Simulation summary

Within r2SCAN, La3Bi3Te2 (space group I4/mmm) (wavelength: 633, thickness: 10) is found to have a smallest principal value of ħω_p of 0.78 eV, a reflectance R at λ = 633 nm of 36 %, a quasi-static Q_LSPR (−ε1/ε2) at 633 nm of 0.00, a CIE L* of 71, a red–green coordinate a* of -8 and a b* color value (+ yellow, − blue) of 5. MoTeO6 (space group R-3) was studied in r2SCAN, where its mass per unit volume equals 5.50 g cm⁻³, its formation energy with respect to competing phases equals 56 meV/atom and its atomization energy per atom equals 4.56 eV/atom. FeMnO3 (space group R-3) was studied in r2SCAN, where its mass per unit volume equals 5.37 g cm⁻³, its formation energy with respect to competing phases equals 11 meV/atom, its atomization energy per atom equals 5.15 eV/atom and its density of states at the Fermi level equals 0.31 per eV per atom. As measured, FeMnO3 (bixbyite, Ia-3) has a density of 5.032 g/cm³ (X-ray). Within VASP (PBEsol with hybrid band edges), silicon containing 10^20.22 gallium atoms per cm³ and grown at 600 °C is found to have a base-10 logarithm of the hole concentration per cm³ of 20.17, an acceptor transition level relative to the VBM of 0.0431 eV and a supersaturation Δμ of 0.601 eV. Within PBE, UOs2Si2 (space group I4/mmm) is found to have a mass per unit volume of 13.48 g cm⁻³, a formation energy with respect to competing phases of 15 meV/atom, an atomization energy per atom of 6.96 eV/atom and a density of states at the Fermi level of 0.86 per eV per atom. AlCuSiSe4 (space group I-4) ((001) biaxial strain, ε = -3%) was studied in PBE, where its softest optical mode frequency at q = 0 (negative if unstable) equals 74.59 cm^-1. SnZnPb3Ge4O14 (space group P1) was studied in a hybrid's calculation of manganese's light (HSE06 ΔSCF on r²SCAN+U's structure, scaled to measurement), where its photon energy of Mn(II) emission equals 1.73 eV. Within r²SCAN+rVV10, SnI2 (stannous iodide) (space group Pnma) is found to have a static dielectric constant ε0 of 24.2. Within HSE06, Tl4OF2 (space group C2/m) is found to have a calculated bandgap of 1.58 eV. Within PBE+D3(BJ), a sheet of TlGaTeS (space group R3m) (4 layers) is found to have a cleaving energy of 0.33 J m⁻². Within r2SCAN, RhO2H (space group C2/m) is found to have a mass per unit volume of 6.16 g cm⁻³ and an atomization energy per atom of 4.33 eV/atom. 3C-carborundum ([110] axis strained uniaxially by +1%) was studied in PBEsol, where its orientationally averaged effective hole mass (harmonic average) equals 0.489 m_0, its strain energy equals 1.282 meV/atom and its uniaxial stress (tension positive) equals 4.428 GPa. As measured, unstrained SiC (3C, F-43m) has a hole mass of 0.45 m_e. Within r2SCAN, CuRaSi2O6 (space group P4/mmm) is found to have a largest local moment of 0.67 μB, a magnetic polarization J of 0.00 T and a ferromagnetic stabilization energy relative to the lowest competing magnetic order of -8 meV per magnetic atom. Within BLYP, hcp yttrium (pressure: 4.5 GPa) is found to have a resistivity–mean free path product in the basal plane of 12.16 10⁻¹⁶ Ω m² and an out-of-plane (c-axis) ρλ product of 5.418 10⁻¹⁶ Ω m². Within LDA, half-Heusler ScPtSb (space group F-43m) is found to have a volume of 20.4 Å^3/atom. AlNaK2As2 (space group Ibam) was studied in PBE, where its mass per unit volume equals 2.75 g cm⁻³, its formation energy with respect to competing phases equals -50 meV/atom and its atomization energy per atom equals 2.61 eV/atom. Experimentally, it has a density of 2.85 g/cm³ (orthorhombic, X-ray density).